Calculated properties

| Crystal | Space group | Theory | Result | lab value |
|---|---|---|---|---|
| LaCoGe3 | I4mm | r2SCAN meta-GGA | V/N 18.6 Å³/atom | volume = 18.67 Å³/atom (diffraction) |
| Li2FeN | P6/mmm | r2SCAN meta-GGA | crystallographic density D_x 3.15 g/cm^3; decomposition energy ΔE_d (compound minus competing phases) 58 meV/atom; E_coh 3.52 eV/atom; density of states at the Fermi level 0.08 per eV per atom | - |
| Li2Mg5Ni3O10 | P-1 | r2SCAN meta-GGA | B_0 163 GPa | - |
| Zr2Ir2Pt4B | I4/mmm | DFT (PBE) | V/N 15.5 Å³/atom | - |
| LiSrAs | P63/mmc | r²SCAN+rVV10, averaged at 300 K | direction-averaged hole mass 0.506 m0 | - |
| IrBi2 | P-31m | r2SCAN meta-GGA | crystallographic density D_x 12.97 g/cm^3; decomposition energy ΔE_d (compound minus competing phases) 100 meV/atom; E_coh 3.85 eV/atom; density of states at the Fermi level 0.54 per eV per atom | - |
| K2CdCl4 | I4/mmm | vdW-DF2 | Debye temperature from elastic wave velocities 180.6 K | - |
| cubic boron nitride | - | DFT-LDA | calculated VBM–CBM gap 4.38 eV | band gap = 6.4 eV (zincblende, 300 K, indirect) |